DFT results

r2SCAN+U predicts that Na₃NpF₈ (I4/mmm) has a number of 6d electrons per neptunium atom in filled states of 1.3, a band center ε_6d − E_VBM of occupied Np states of -3.74 eV, a number of 5f electrons per neptunium atom in filled states of 3.3, a band center ε_5f − E_VBM of occupied Np states of -1.39 eV, a number of 2p electrons per fluorine atom in filled states of 5.5 and a band center ε_2p − E_VBM of occupied F states of -2.43 eV.
HSE06 predicts that LaCuIn (P6₃/mmc) has a softest optical mode frequency at q = 0 (negative if unstable) of 52.63 cm⁻¹.
r2SCAN+D3(BJ) predicts that ZrTe2S (P21/m) has a density of states within about 0.4 eV of the Fermi energy of 0.177 states/eV per atom.
r2SCAN predicts that Cs₂Rb₃ReO₆ (C2/m) has an electron DOS effective mass of 0.92 m_e, a N_C (300 K) of 2.2e+19 per cm³, a ΔE to next CB of 0.38 eV, a m_h* of 8.3 m_e, a m*_DOS,h of 13 m_e and a N_v at 300 K of 1.1e+21 per cm³.
r2SCAN predicts that LiMgHf₂Rh₄ (R3̄m) has a bare conduction-electron plasma energy E_p of 4.75 eV, a lowest plasmon energy of 10.74 eV, a −ε_1/ε_2 at 633 nm of 0.61, a total solar absorptance of an opaque surface of 39 %, a VLT (10 nm film) of 43 % and a spectral width of the hyperbolic regime of 0.00 eV.
r2SCAN predicts that Ni₂PdSe₄ (P1̄) has a single-crystal elastic constant C11 of 140 GPa, a single-crystal elastic constant C12 of 69.0 GPa, a single-crystal elastic constant C13 of 63.8 GPa, a single-crystal elastic constant C22 of 135 GPa, a single-crystal elastic constant C23 of 60.7 GPa and a single-crystal elastic constant C33 of 96.0 GPa.
a fit to the RPA's screening (on r2SCAN's bands) predicts that chalcopyrite BeGeAs₂ has an inverse range of the dielectric screening of 1.23 Å⁻¹.
r2SCAN gives SrAu₃Be (P4/nmm) a ρλ along the worst axis of 18.2 ×10⁻¹⁶ Ω m².
r2SCAN gives CaLaCuGa (F4̄3m) a shear modulus G of 24.5 GPa, an elastic modulus (E) of 63.3 GPa, a Poisson's ratio (μ) of 0.29, a mass density of 5.28 g/cm³, a K of 50.7 GPa and an A_U of 0.68.
r2SCAN gives Ta₂NbAl₂ (P4/mbm) a L* of 75, a CIELAB a* of -1, a CIELAB b* (+ yellow, − blue) of 0.00 and a CIELAB chroma C* of 2.
revPBE gives CdCr₂S₄ thiospinel a Cr spin magnetic moment m_s of 2.77 μB. Experimentally, CdCr2S4 (Fd-3m) has an ordered moment of 3 μB (normal cubic spinel, single crystal, for Cr, 2 K, SQUID magnetometry).
r2SCAN+rVV10 with HSE06 band edges gives Ti(0001)/YF₃(001) an n-type barrier height of 3.28 eV.
r2SCAN+rVV10 predicts that Fm-3m Ir(111) on F-43m CdS(111)A (remark: this method failed a lab check: work of separation) has a separation work of 2.04 J/m2.
r2SCAN gives CuNbO₃ (P2₁/c) a lattice vibrational free energy at 50 K of 59 meV per atom, a lattice vibrational free energy at 100 K of 56 meV per atom, a lattice vibrational free energy at 200 K of 45 meV per atom, a lattice vibrational free energy at 298 K of 25 meV per atom, a lattice vibrational free energy at 600 K of -73 meV per atom and a lattice vibrational free energy at 1000 K of -260 meV per atom.
rev-vdW-DF2 gives Sn4S4SeTe3 (P3m1) a density of states within about 0.4 eV of the Fermi energy of 0.378 states/eV per atom.
SCAN+rVV10 predicts that MgCd₂STe₂ (Cm) has a heat of formation of -0.74 eV/atom.